First-principles data

- Y$_{6}$Rh$_{2}$Te$_{3}$S [C2/m]: r2SCAN+rVV10 DOS(E$_{F}$) 0.52 per eV per atom
- RbK2Na6Bi3 [P-3m1]: r2SCAN+rVV10 strongest IR peak position 82 1/cm, integrated intensity of the strongest infrared band 603 km/mol per formula unit, total integrated infrared absorption intensity per unit volume 3.71 km/mol per Å³, fraction of the total IR intensity in the strongest line 45 %, highest Γ-point phonon frequency without LO–TO splitting 172 1/cm
- RbPb$_{2}$IO$_{6}$ [P2$_{1}$/c]: r²SCAN convex hull distance ΔE$_{hull}$ 10 meV atom⁻¹, cohesive energy 3.51 eV atom⁻¹, crystal density 7.15 g/cm^3, formation energy with SOC -0.975 eV atom⁻¹
- pseudo-scheelite caesium perrhenate: r2SCAN + SOC r2SCAN+SOC band gap 4.91 eV
- InAlN$_{2}$ [I-42d]: r²SCAN bulk modulus K 173 GPa
- La$_{4}$IrSi [P2$_{1}$/m]: r²SCAN total DOS at the Fermi energy calculated with SOC 0.92 per eV per atom, cohesive energy including spin-orbit coupling 4.99 eV atom⁻¹
- ScPtAl [Pnma]: r²SCAN maximum phonon wavenumber 342 1/cm, phonon band centre 191 1/cm, Debye temperature from the mean lattice vibrational frequency 366 K, largest gap in the vibrational density of states (VDOS) 40 1/cm, zero-point energy (ZPE) 35.4 meV atom⁻¹, constant-volume specific heat capacity at 298 K 0.258 J/g·K
- Bi$_{2}$Sb$_{4}$O$_{8}$S [P-1]: GGA-PBEsol crystal density 6.698 g/cm^3, mean nearest-neighbour distance 2.096 angstrom, a-axis length 6.659 angstrom, cell parameter along the b axis 6.810 angstrom, lattice constant c 7.713 angstrom, average bond length from Bi to its 5 closest atoms 2.354 angstrom
- Sc$_{8}$Zn$_{2}$In [C2/m]: r²SCAN mean Bader basin volume V$_{Bader}$ of Sc 16.4 Å3, mean Bader basin volume V$_{Bader}$ of Zn 32.1 Å3, mean Bader basin volume V$_{Bader}$ of In 41.5 Å3
- YLuAg$_{2}$Te$_{4}$ [P-3m1], SL with (m, n) = (1, 1): r²SCAN directional harmonic mean hole mass ⟨1/m$_{h}$*⟩⁻¹ 0.243 m_e
- YMn4Am3O12 [No. 6]: r2SCAN+U average Bader charge of Y 2.25 e, average Bader charge of Mn 1.79 e, average Bader charge of Am 2.10 e, average Bader charge of O -1.31 e
- Mn4Pt4Ni [I4/mmm]: r²SCAN (remark: not the ground state) net magnetic moment μ 1.83 μB per atom
- lithium scandium oxide (LiScO$_{2}$) [I4$_{1}$/amd], Li-on-Sc antisite: r2SCAN with HSE06 band edges number of unpaired spins in charge state +2 0.00, number of unpaired spins in charge state -1 1, number of unpaired spins in charge state -2 0.00
- NiCuAl [Imm2]: GGA-PBEsol calculated energy gap 0.00 eV
- K$_{3}$AlP$_{2}$ [P-1], P vacancy, site multiplicity 2, Wyckoff letter i, coordinates 0.41, 0.41, 0.96: DD-RSH-CAM (remark: further charges may be stable) (+2/+3) level relative to the valence band maximum 0.58 eV, (+2/+3) level's depth below the conduction band minimum 1.33 eV, (+1/+2) level relative to the valence band maximum 1.06 eV, (+1/+2) level's depth below the conduction band minimum 0.85 eV, (0/+1) level relative to the valence band maximum 1.86 eV, (0/+1) level's depth below the conduction band minimum 0.04 eV
- Ra$_{2}$NiWO$_{6}$ [Fm-3m]: r2SCAN+U ΔE to next VB (same spin) 0.00 eV
- Fe$_{2}$Ni$_{3}$Ge [P-3m1], pressurized to 1.5 GPa: GGA-PBEsol a-axis length 3.961 angstrom, lattice constant c 9.828 angstrom, crystal density 8.965 g/cm^3, mean nearest-neighbour distance 2.349 angstrom, minimum distance from Fe to its nearest neighbors 2.313 angstrom, distance from iron to the furthest atom in its first coordination sphere 2.685 angstrom
- Fe(OH)Br [C2/m]: r2SCAN+U+rVV10 E$_{f}$ -1.14 eV atom⁻¹
- ZrV2Al2 [P4/mbm], on the lattice of ZrTi2Al2: r²SCAN mean nearest-neighbour distance 2.710 angstrom, average of the 6 shortest interatomic distances from the V site 2.730 angstrom
- monoclinic indium orthovanadate [C2/m], Hg substitutional on In (site 1 of 2), 1/4 substitution: DSH calculated maximum gap around the Fermi energy 3.421 eV, net spin magnetization integrated over the cell 1 μ_B, largest local spin magnetic moment μ$_{spin}$ 0.455 μ_B
- LaScMn$_{2}$Si$_{2}$C [Cm]: r²SCAN Sc quadrupolar coupling magnitude 11.1 MHz, Sc NQR frequency ν$_{NQR}$ (highest line) 2.32 MHz, EFG V$_{zz}$ (C) -2.08 ×10²¹ V/m², asymmetry parameter of the electric field gradient at C 0.39
- NbPd$_{9}$Cu$_{2}$ [P4/mmm]: r²SCAN shortest Pd–Cu bond length 2.68 angstrom, NN Pd–Pd separation 2.73 angstrom, shortest Nb–Pd bond length 2.74 angstrom
- chalcopyrite MgGeAs$_{2}$ (110)/tetragonal AgGaSe$_{2}$ (110), lattice match 3: r2SCAN+rVV10 (remark: this method missed its lab check) valence band offset (MgGeAs$_{2}$ relative to AgGaSe$_{2}$) 0.21 eV, conduction band offset (MgGeAs$_{2}$ relative to AgGaSe$_{2}$) 0.61 eV
- Rb$_{4}$PbBr$_{6}$ [R-3c]: r2SCAN+rVV10 m$_{e}$* in the ab plane 3.7 m_e, m$_{e}$* along c 2.1 m_e
- Bi2O2Se [I4/mmm], -2.4% uniaxial strain along [100]: GGA-PBEsol volume per atom 18.1 Å³/atom; vs experiment: unstrained Bi2O2Se (I4/mmm): volume = 18.49 Å³/atom (diffraction)
- KBeCrTe$_{3}$ [Cmcm]: r2SCAN+rVV10 total DOS at the Fermi energy calculated with SOC 0.15 per eV per atom
- LiTlZrF$_{6}$ [P312]: BEEF-vdW volume per atom 18.5 Å³/atom
- Sc$_{2}$TaC$_{2}$ [C2/c]: r²SCAN (remark: metallic, and in good metals electrons carry most of the heat) carrier thermal conductivity at 300 K according to the Wiedemann–Franz law 27 W/(m K), bulk-to-shear modulus ratio 1.31, longitudinal elastic wave velocity (v$_{l}$) 6.69 km s⁻¹, transverse sound velocity 4.11 km s⁻¹, v$_{m}$ 4.54 km s⁻¹, Debye temperature T$_{D}$ 553 K, amorphous limit of the lattice thermal conductivity 1.4 W/(m K)
- La$_{3}$Au$_{3}$Sb$_{4}$ [I-43d]: r2SCAN+rVV10 convex hull distance ΔE$_{hull}$ 0.0 meV atom⁻¹, cohesive energy 4.62 eV atom⁻¹, crystal density 9.47 g/cm^3, formation energy with SOC -1.098 eV atom⁻¹
- La$_{2}$Pd$_{4}$GaSn$_{3}$ [P-4m2]: r²SCAN partial DOS of Sn 5p states at E$_{F}$ per eV and Sn atom 0.54
- tetragonal AlInP$_{2}$ (112) [zincblende (110)]/cubic Si (110), lattice match 2: r2SCAN+rVV10 with dielectric-dependent hybrid r2SCAN band edges (remark: not checked against measurements) valence band offset (AlInP$_{2}$ relative to Si) -0.62 eV, conduction band offset (AlInP$_{2}$ relative to Si) 0.64 eV
- Bi$_{6}$O$_{7}$Cl$_{3}$F [Pnma]: r²SCAN average Bader charge of Bi 1.95 e, average Bader charge of O -1.24 e, average Bader charge of Cl -0.75 e, average Bader charge of F -0.80 e